r2SCAN+U+rVV10 predicts that MnSn2(BO3)2 (space group C2/m) has an isochoric molar heat capacity at 50 K of 42 J/(mol K), an isochoric molar heat capacity at 100 K of 91 J/(mol K), an isochoric molar heat capacity at 200 K of 154 J/(mol K), an isochoric molar heat capacity at 298 K of 188 J/(mol K), an isochoric molar heat capacity at 600 K of 239 J/(mol K) and an isochoric molar heat capacity at 1000 K of 260 J/(mol K). r2SCAN gives Rb2Hg(SeO3)2 (space group R-3m) an isochoric molar heat capacity at 50 K of 91 J/(mol K), an isochoric molar heat capacity at 100 K of 148 J/(mol K), an isochoric molar heat capacity at 200 K of 199 J/(mol K), an isochoric molar heat capacity at 298 K of 227 J/(mol K), an isochoric molar heat capacity at 600 K of 258 J/(mol K) and an isochoric molar heat capacity at 1000 K of 268 J/(mol K). r2SCAN predicts that BaCu2S2 (space group Pnma) has an isochoric molar heat capacity at 50 K of 46.0 J/(mol K), an isochoric molar heat capacity at 100 K of 84.5 J/(mol K), an isochoric molar heat capacity at 200 K of 111.0 J/(mol K), an isochoric molar heat capacity at 298 K of 118.0 J/(mol K), an isochoric molar heat capacity at 600 K of 123.0 J/(mol K) and an isochoric molar heat capacity at 1000 K of 124.0 J/(mol K). r2SCAN predicts that CaNi2Si2 (space group I4/mmm) has an isochoric molar heat capacity at 50 K of 18.5 J/(mol K), an isochoric molar heat capacity at 100 K of 57.5 J/(mol K), an isochoric molar heat capacity at 200 K of 97.5 J/(mol K), an isochoric molar heat capacity at 298 K of 111.0 J/(mol K), an isochoric molar heat capacity at 600 K of 121.0 J/(mol K) and an isochoric molar heat capacity at 1000 K of 123.5 J/(mol K). r2SCAN gives CsUO3F (space group P21/m) an isochoric molar heat capacity at 50 K of 42.0 J/(mol K), an isochoric molar heat capacity at 100 K of 76.2 J/(mol K), an isochoric molar heat capacity at 200 K of 109.8 J/(mol K), an isochoric molar heat capacity at 298 K of 125.4 J/(mol K), an isochoric molar heat capacity at 600 K of 141.6 J/(mol K) and an isochoric molar heat capacity at 1000 K of 146.4 J/(mol K). r2SCAN predicts that Ca2GaRuO6 (space group P21/c) has an isochoric molar heat capacity at 50 K of 20 J/(mol K), an isochoric molar heat capacity at 100 K of 74 J/(mol K), an isochoric molar heat capacity at 200 K of 156 J/(mol K), an isochoric molar heat capacity at 298 K of 195 J/(mol K), an isochoric molar heat capacity at 600 K of 233 J/(mol K) and an isochoric molar heat capacity at 1000 K of 243 J/(mol K). r2SCAN+rVV10 predicts that HgZn2Te3 (space group Cc) has an isochoric molar heat capacity at 50 K of 72.0 J/(mol K), an isochoric molar heat capacity at 100 K of 117.0 J/(mol K), an isochoric molar heat capacity at 200 K of 139.8 J/(mol K), an isochoric molar heat capacity at 298 K of 145.2 J/(mol K), an isochoric molar heat capacity at 600 K of 148.8 J/(mol K) and an isochoric molar heat capacity at 1000 K of 149.4 J/(mol K). r2SCAN predicts that Sc3Ir4Sn (space group R-3m) has an isochoric molar heat capacity at 50 K of 62.4 J/(mol K), an isochoric molar heat capacity at 100 K of 128.0 J/(mol K), an isochoric molar heat capacity at 200 K of 174.4 J/(mol K), an isochoric molar heat capacity at 298 K of 187.2 J/(mol K), an isochoric molar heat capacity at 600 K of 196.8 J/(mol K) and an isochoric molar heat capacity at 1000 K of 198.4 J/(mol K). r2SCAN gives ZnIr2Se4 (space group Fd-3m) an isochoric molar heat capacity at 50 K of 42.0 J/(mol K), an isochoric molar heat capacity at 100 K of 105.7 J/(mol K), an isochoric molar heat capacity at 200 K of 151.9 J/(mol K), an isochoric molar heat capacity at 298 K of 163.8 J/(mol K), an isochoric molar heat capacity at 600 K of 171.5 J/(mol K) and an isochoric molar heat capacity at 1000 K of 173.6 J/(mol K). r2SCAN gives SrCuCr2O8 (space group P-1) an isochoric molar heat capacity at 50 K of 50 J/(mol K), an isochoric molar heat capacity at 100 K of 110 J/(mol K), an isochoric molar heat capacity at 200 K of 181 J/(mol K), an isochoric molar heat capacity at 298 K of 220 J/(mol K), an isochoric molar heat capacity at 600 K of 270 J/(mol K) and an isochoric molar heat capacity at 1000 K of 288 J/(mol K). r2SCAN+rVV10 gives ordered AgGaTe1.5Se0.5 (space group C2) an isochoric molar heat capacity at 50 K of 46.4 J/(mol K), an isochoric molar heat capacity at 100 K of 75.2 J/(mol K), an isochoric molar heat capacity at 200 K of 92.0 J/(mol K), an isochoric molar heat capacity at 298 K of 96.0 J/(mol K), an isochoric molar heat capacity at 600 K of 98.8 J/(mol K) and an isochoric molar heat capacity at 1000 K of 99.6 J/(mol K). r2SCAN predicts that LiMnAs (space group P4/nmm) has an isochoric molar heat capacity at 50 K of 15.0 J/(mol K), an isochoric molar heat capacity at 100 K of 39.0 J/(mol K), an isochoric molar heat capacity at 200 K of 61.2 J/(mol K), an isochoric molar heat capacity at 298 K of 68.1 J/(mol K), an isochoric molar heat capacity at 600 K of 72.9 J/(mol K) and an isochoric molar heat capacity at 1000 K of 74.1 J/(mol K). r2SCAN gives half-Heusler DyPtSb an isochoric molar heat capacity at 50 K of 33.3 J/(mol K), an isochoric molar heat capacity at 100 K of 58.8 J/(mol K), an isochoric molar heat capacity at 200 K of 70.2 J/(mol K), an isochoric molar heat capacity at 298 K of 72.6 J/(mol K), an isochoric molar heat capacity at 600 K of 74.4 J/(mol K) and an isochoric molar heat capacity at 1000 K of 74.7 J/(mol K). r2SCAN predicts that magnesium sulfide (MgS) (space group R3m) has an isochoric molar heat capacity at 50 K of 8.0 J/(mol K), an isochoric molar heat capacity at 100 K of 21.2 J/(mol K), an isochoric molar heat capacity at 200 K of 37.6 J/(mol K), an isochoric molar heat capacity at 298 K of 43.6 J/(mol K), an isochoric molar heat capacity at 600 K of 48.2 J/(mol K) and an isochoric molar heat capacity at 1000 K of 49.2 J/(mol K). In the lab, MgS (Fm-3m) shows a heat capacity of 45.6 J/(mol K) (298.15 K, evaluated compilation). r2SCAN+U gives Na4FeO3 (space group Cc) an isochoric molar heat capacity at 50 K of 32.0 J/(mol K), an isochoric molar heat capacity at 100 K of 88.0 J/(mol K), an isochoric molar heat capacity at 200 K of 148.0 J/(mol K), an isochoric molar heat capacity at 298 K of 171.2 J/(mol K), an isochoric molar heat capacity at 600 K of 191.2 J/(mol K) and an isochoric molar heat capacity at 1000 K of 196.8 J/(mol K). r2SCAN predicts that tetragonal scheelite BVO (BiVO4) (space group I41/a) has an isochoric molar heat capacity at 50 K of 27.6 J/(mol K), an isochoric molar heat capacity at 100 K of 58.2 J/(mol K), an isochoric molar heat capacity at 200 K of 95.4 J/(mol K), an isochoric molar heat capacity at 298 K of 115.2 J/(mol K), an isochoric molar heat capacity at 600 K of 138.0 J/(mol K) and an isochoric molar heat capacity at 1000 K of 145.2 J/(mol K). r2SCAN+U gives MgV2O4 (space group Cm) an isochoric molar heat capacity at 50 K of 8.4 J/(mol K), an isochoric molar heat capacity at 100 K of 37.8 J/(mol K), an isochoric molar heat capacity at 200 K of 96.6 J/(mol K), an isochoric molar heat capacity at 298 K of 129.5 J/(mol K), an isochoric molar heat capacity at 600 K of 161.0 J/(mol K) and an isochoric molar heat capacity at 1000 K of 169.4 J/(mol K). r2SCAN gives ordered Mg0.8Zn0.2O (space group C2/m) an isochoric molar heat capacity at 50 K of 1.8 J/(mol K), an isochoric molar heat capacity at 100 K of 10.2 J/(mol K), an isochoric molar heat capacity at 200 K of 28.4 J/(mol K), an isochoric molar heat capacity at 298 K of 37.8 J/(mol K), an isochoric molar heat capacity at 600 K of 46.4 J/(mol K) and an isochoric molar heat capacity at 1000 K of 48.6 J/(mol K). r2SCAN gives YCuS2 (space group Pnma) an isochoric molar heat capacity at 50 K of 28.8 J/(mol K), an isochoric molar heat capacity at 100 K of 58.8 J/(mol K), an isochoric molar heat capacity at 200 K of 84.8 J/(mol K), an isochoric molar heat capacity at 298 K of 92.4 J/(mol K), an isochoric molar heat capacity at 600 K of 98.0 J/(mol K) and an isochoric molar heat capacity at 1000 K of 99.2 J/(mol K). r2SCAN gives BiIn2RuO8 (space group Cmmm) an isochoric molar heat capacity at 50 K of 40 J/(mol K), an isochoric molar heat capacity at 100 K of 100 J/(mol K), an isochoric molar heat capacity at 200 K of 186 J/(mol K), an isochoric molar heat capacity at 298 K of 233 J/(mol K), an isochoric molar heat capacity at 600 K of 278 J/(mol K) and an isochoric molar heat capacity at 1000 K of 292 J/(mol K). r2SCAN+U gives perovskite dysprosium chromite (DyCrO3) an isochoric molar heat capacity at 50 K of 12.5 J/(mol K), an isochoric molar heat capacity at 100 K of 35.0 J/(mol K), an isochoric molar heat capacity at 200 K of 73.5 J/(mol K), an isochoric molar heat capacity at 298 K of 94.5 J/(mol K), an isochoric molar heat capacity at 600 K of 115.5 J/(mol K) and an isochoric molar heat capacity at 1000 K of 121.5 J/(mol K). r2SCAN predicts that cupric oxide (CuO) (space group I4/m) has an isochoric molar heat capacity at 50 K of 6.4 J/(mol K), an isochoric molar heat capacity at 100 K of 17.2 J/(mol K), an isochoric molar heat capacity at 200 K of 32.4 J/(mol K), an isochoric molar heat capacity at 298 K of 40.0 J/(mol K), an isochoric molar heat capacity at 600 K of 47.0 J/(mol K) and an isochoric molar heat capacity at 1000 K of 48.8 J/(mol K). In the lab, CuO (C2/c) shows a heat capacity of 42.3 J/(mol K) (298.15 K, evaluated compilation). r2SCAN gives Ca2WO5 (space group C2) an isochoric molar heat capacity at 50 K of 24.8 J/(mol K), an isochoric molar heat capacity at 100 K of 64.8 J/(mol K), an isochoric molar heat capacity at 200 K of 122.4 J/(mol K), an isochoric molar heat capacity at 298 K of 152.8 J/(mol K), an isochoric molar heat capacity at 600 K of 184.0 J/(mol K) and an isochoric molar heat capacity at 1000 K of 193.6 J/(mol K). r2SCAN+rVV10 predicts that rubidium copper trichloride (RbCuCl3) (space group C2/c) has an isochoric molar heat capacity at 50 K of 52.0 J/(mol K), an isochoric molar heat capacity at 100 K of 88.5 J/(mol K), an isochoric molar heat capacity at 200 K of 112.5 J/(mol K), an isochoric molar heat capacity at 298 K of 119.0 J/(mol K), an isochoric molar heat capacity at 600 K of 123.0 J/(mol K) and an isochoric molar heat capacity at 1000 K of 124.0 J/(mol K).